DFT results

| Compound | Space group | System | Theory | Remark | Result | experiment |
|---|---|---|---|---|---|---|
| BiOBr | Pnma | - | HSE06+D3 | - | average volume per atom 21.0 Å^3/atom | BiOBr (P4/nmm): volume = 20.64 Å³/atom (diffraction) |
| SrInGaP₂ | P6₃mc | - | r2SCAN | - | calculated density 4.55 g/cm3; ΔE vs. competing phases 26 meV/atom; energy of cohesion 3.53 eV atom⁻¹ | - |
| AuIn2 | Fm-3m | +0.8% biaxial strain in the (001) plane | r2SCAN | - | average volume per atom 23.8 Å^3/atom | unstrained AuIn2 (Fm-3m): volume = 22.91 Å³/atom (diffraction) |
| NiP | P63/mmc | - | PBE | - | magnetization M 0.00 μB per atom | - |
| Lu₂Ni₂Bi | Cmmm | - | r2SCAN | - | average volume per atom 19.9 Å^3/atom | - |
| ordered Si₀.₅Ge₀.₅ | I4̄m2 | - | SevenNet-l3i5 (machine-learned potential) | - | average volume per atom 22.0 Å^3/atom | - |
| rosiaite-type CaSb₂O₆ | - | - | r2SCAN | - | calculated density 5.24 g/cm3; ΔE vs. competing phases -78 meV/atom; energy of cohesion 4.76 eV atom⁻¹ | - |
| Gd3NiGe2 | Pnma | - | r2SCAN | the magnetic order is undecided | largest local moment 7.15 Bohr magnetons; saturation magnetic polarisation Js 1.88 T; Fermi-level spin polarization magnitude 63 % | - |
| Ta₄V₅Al₃ | Amm2 | - | r2SCAN | - | ΔHf -0.21 eV atom⁻¹ | - |
| SmInSe2 | R-3m | temperature: 300, carriers: holes, doping: 19 | AMSET in r2SCAN with spin-orbit coupling | - | thermoelectric power from AMSET for 10¹⁹ holes/cm³ at 300 K 132 uV/K | - |
| BiSbBr6 | C2 | sheet, 2 layers | PBE+D3(BJ) | - | energy of cleavage 0.18 J m-2 | - |
| Ag | Fm-3m | -3% biaxial strain in the (001) plane | PBEsol | - | electronic DOS in a window of about ±0.2 eV centered on the Fermi energy 0.260 states/eV per atom; mean carrier speed at the Fermi energy 14.22 10⁵ m/s; orientationally averaged unscreened plasma frequency 9.287 eV; ħω_p,ab 9.278 eV; unscreened plasma frequency along c 9.307 eV; direction-averaged resistivity scaling figure of merit (ρ0λ) 8.274 10⁻¹⁶ Ω m² | unstrained Ag (Fm-3m): plasma energy = 9.2 eV (optical constants), plasma energy = 9.2 eV (Drude plasma energy), plasma energy = 9.1 eV (300 K, infrared Drude fit) |
| TiNbCo₆ | P6̄m2 | - | r2SCAN | - | lowest optical-branch frequency at the BZ center (negative for an imaginary mode) 142.9 cm-1 | - |
| HfOsP | P6̄2m | - | r2SCAN | - | average volume per atom 15.0 Å^3/atom | - |
| Ir2ZnB2 | I4/mmm | - | r2SCAN | - | calculated density 14.13 g/cm3; energy of cohesion 5.81 eV atom⁻¹; total DOS at the Fermi energy 0.232 per eV per atom | - |
| Cs₂TeI₆ | Fm3̄m | - | r2SCAN+rVV10 | - | low-frequency dielectric constant 8.9 | - |
| AsCl₅ | R3̄m | - | r2SCAN+D4 | - | calculated density 2.31 g/cm3; ΔE vs. competing phases 66 meV/atom | - |
| Mn₄NF₅ | P1 | - | a learned potential | - | energy of the lowest competing structure from a structure search relative to this crystal (both relaxed with an MLIP only) -70 meV/atom | - |
| MgPt₂Al₂ | P3̄m1 | wavelength: 633, thickness: 10 | PBEsol | - | chroma 14; planar-surface αs 40 %; luminous transmittance in daylight (10 nm film) 40 %; photon-energy span of the hyperbolic band 0.00 eV; reflectivity difference ΔR between polarisations at λ = 633 nm 1 points; volume-normalized absorption cross-section of a small spherical particle in water, averaged over λ = 400–700 nm 18.7 μm² per μm³ | - |
| KPd2Te2 | I4/mmm | - | the learned potential PET-MAD, at its own relaxed structure and not DFT's | - | equilibrium volume predicted by a machine-learned interatomic potential 26.32 Å^3/atom; MLFF-predicted E_form after MLFF relaxation -0.613 eV atom⁻¹; ML-potential decomposition energy (negative if stable, all structures relaxed with the same potential) 74 meV/atom | - |
| FeOF | Pmn2₁ | - | PBEsol | - | calculated density 4.76 g/cm3 | FeOF (rutile, P42/mnm): density = 4.55 g/cm³ (single crystal, X-ray density, X-ray cell) |
| fcc Cu | - | biaxial ε∥ = -1.5%, (001) plane | r2SCAN | - | phonon-induced electrical resistivity parallel to the basal plane at 300 K 1.671 micro-ohm cm; phonon-limited electrical resistivity ρc at 300 K 1.662 micro-ohm cm; electron-phonon interaction constant lambda 0.124; conduction-electron mean free path at 300 K 40.47 nm | unstrained Cu (Fm-3m): resistivity = 1.72 μΩ cm (bulk), electron–phonon coupling constant = 0.08 (femtosecond pump-probe reflectivity); unstrained Cu (fcc, Fm-3m): resistivity = 1.7 μΩ cm (bulk) |
| Fe(OH)₂F | C2 | - | r2SCAN | - | calculated density 3.43 g/cm3; ΔE vs. competing phases 26 meV/atom; energy of cohesion 4.20 eV atom⁻¹ | - |
| fcc Ir | Fm-3m | - | r2SCAN | - | resistivity ρ at 300 K 4.7 micro-ohm cm | resistivity = 5.3 μΩ cm (298 K, near room temperature) |
| Cu2Mg(BO3)2 | Pnnm | - | r2SCAN | - | computed minimum direct energy gap 1.13 eV | - |
| AgI | R3m | - | r2SCAN+D4 | - | calculated density 6.04 g/cm3; ΔE vs. competing phases 93 meV/atom | AgI (α (hexagonal), P63mc): density = 5.683 g/cm³ (303 K) |
| Li2F | P-3m1 | - | PBEsol | doubtful | phonon-limited electrical resistivity ρc at 300 K 115.2 micro-ohm cm; electron-phonon interaction constant lambda 0.189 | - |
| LaCrMnGe₂ | P4₂/mmc | - | PBE | - | average volume per atom 19.1 Å^3/atom | - |
| TiZnAl2 | P4/mmm | - | r2SCAN | - | ΔHf -0.42 eV atom⁻¹ | TiZnAl2 (alloy, Pm-3m): formation enthalpy = -140 kJ/mol (300 K, direct drop calorimetry) |
| Co₂ZrSi₂ | I4/mmm | under 10 GPa | PBEsol | - | average volume per atom 12.6 Å^3/atom | - |
| Th3P4-type La₃Te₄ | - | - | r2SCAN+rVV10 | - | calculated density 6.84 g/cm3; ΔE vs. competing phases 1 meV/atom; energy of cohesion 5.11 eV atom⁻¹; total DOS at the Fermi energy 0.89 per eV per atom | - |
| SiO2: α-quartz with 1 F, 2 Ge and 2 O added, and 2 Si removed, in charge state −1, structure 6d850d | - | - | PBEsol | - | ΔE vs. initial structure -1.14 eV | - |